DFT results

FeNiP2S6 [C2] | r2SCAN+rVV10 | volume 18.9 Å³/atom
Cd3SnP2S2 [Pmc21] | r2SCAN+rVV10 | mean electron effective mass 0.13 m_e
cooperite (PtS), under 10 GPa pressure | GGA-PBEsol (remark: doubtful) | mean linear thermal expansion coefficient at 300 K 1.213 10⁻⁶/K | thermal expansion coefficient across the c axis at 300 K -0.191 10⁻⁶/K
AsLiMg [F-43m], under 5 GPa pressure | DFT-LDA | mean electron effective mass 0.32 m_e
moissanite-6H (CSi), uniaxial strain ∥ [0001]: +1.5% | GGA-PBEsol (remark: doubtful) | mean electron effective mass 0.64 m_e; vs experimental value: unstrained CSi (6H, P63mc): electron mass = 0.69 m_e
H5KNaRh [Pmmm] | r2SCAN meta-GGA | highest vibration at Γ, without the longitudinal shift 1893 cm⁻¹
Ca4MgN6Ti2 [C2/m] | r2SCAN meta-GGA | density 3.06 g/cm³ | cohesive energy 5.04 eV/atom
InLiSe4Zn2 [I-4] | r2SCAN meta-GGA | volume 24.3 Å³/atom
TeY [Pm-3m] | GGA-PBEsol | volume 25.9 Å³/atom; vs experimental value: TeY (Fm-3m): volume = 28.57 Å³/atom (diffraction)
BeN2Th [I-42d] | r2SCAN+rVV10 | net magnetic moment 0.00 μB/atom
KLaO2 [R-3m] | GGA-PBEsol | elastic constant C33 94.86 GPa | elastic constant C44 24.80 GPa | Poisson's ratio (Hill average) 0.274 | longitudinal speed of sound in a polycrystal 5.055 km/s | transverse speed of sound in a polycrystal 2.822 km/s | elastic Debye temperature 355.6 K
AsGa3P2 [P3m1] | GGA-PBEsol | volume 20.9 Å³/atom
Cl4CuSb [I41/a] | HSE06 hybrid DFT | calculated band gap 2.47 eV
Pd2SSe2Te [P21] | PET-OMAD-S (machine-learned potential) | elastic Debye temperature 213.8 K
Ga8Se5S3 [Cm], sheet, 2 layers | PBE+D3(BJ) | cleavage energy 0.30 J/m2
AuIrSn2Ti2 [P-4m2], temperature: 300 | Boltzmann equation in PET-MAD (on a structure that the potential relaxed and DFT didn't) | mean lattice thermal conductivity at 300 K by the Boltzmann equation in a learned potential 8.90 W/(m K) | lattice thermal conductivity in its best direction at 300 K by the Boltzmann equation in a learned potential 9.10 W/(m K) | lattice thermal conductivity in its worst direction at 300 K by the Boltzmann equation in a learned potential 8.60 W/(m K) | ratio of the best direction's lattice thermal conductivity to the worst's at 300 K by the Boltzmann equation in a learned potential 1.06 | mean lattice thermal conductivity with one isotope of each element at 300 K by the Boltzmann equation in a learned potential 9.10 W/(m K) | mean width of the phonons, as a share of their frequency, at 300 K by the Boltzmann equation in a learned potential 0.8 %
CsKO3Te [P-3m1] | r2SCAN+rVV10 | calculated band gap 3.78 eV
As2Cd4RbSn [R-3m] | GGA-PBEsol | net magnetic moment 0.00 μB/atom
CVZr [R3m] | GGA-PBE | volume 14.0 Å³/atom
CoCs3F6 [Fm-3m] | r2SCAN meta-GGA | density 4.77 g/cm³ | energy above competing phases -21 meV/atom | cohesive energy 3.94 eV/atom
Lu7Pd2Te2 [Imm2] | r2SCAN+rVV10, from the Fermi surface | mean plasma frequency 2.16 eV
AlHS [P3m1] | HSE06+D3 | volume 18.0 Å³/atom
BBeH6K [P21] | GGA-PBE | calculated band gap 5.20 eV
Cs3Lu2Cl9 [R3m] | HSE06 hybrid DFT | calculated band gap 6.28 eV
RuTi [Pm-3m], lattice fixed to that of HfRu | r2SCAN meta-GGA | density of states within about 0.2 eV of the Fermi level 0.227 states/eV per atom | mean Fermi velocity 6.210 10⁵ m/s | Drude plasma energy (mean over directions) 3.662 eV | resistivity times mean free path, ρλ (mean over directions) 23.23 10⁻¹⁶ Ω m²
C2SiZr [R3m] | MACE-MPA-0 (machine-learned potential) | volume 13.4 Å³/atom
Cs2Cu2Se4Sn [C222] | HSE06 hybrid DFT | formation energy -0.76 eV/atom
wurtzite AlN [P63mc], uniaxial strain ∥ [11-20]: +3% | DFT-LDA | hole mass (harmonic mean over directions) 0.665 m_e
VNi6Si [P4/mmm] | r2SCAN meta-GGA | largest atomic moment 0.37 μB | magnetisation 0.06 T | size of the spin polarisation at Fermi level 45 % | lead of parallel spins over the best other order 2 meV per magnetic atom
CInScTa [P63mc], (0001) biaxial strain, ε = +1.6% | PET-OMAD-S (machine-learned potential) | volume 16.6 Å³/atom
Cs2IrO6Sn [P-3m1] | r2SCAN meta-GGA | formation energy -1.30 eV/atom
C [Fd-3m], +0.8% uniaxial strain along [001] | GGA-PBEsol | lowest optical phonon at the zone centre (negative if imaginary) 1299 cm⁻¹ | mean lattice thermal conductivity at 300 K 2303 W/(m K) | lattice thermal conductivity across the c axis at 300 K 2306 W/(m K) | lattice thermal conductivity along the c axis at 300 K 2298 W/(m K) | mean lattice thermal conductivity at 300 K with a single isotope of each element 3182 W/(m K); vs experimental value: C (diamond, Fd-3m): thermal conductivity = 2100 W/(m K) (298 K, CVD-grown); unstrained C (diamond, Fd-3m): thermal conductivity = 2000 W/(m K)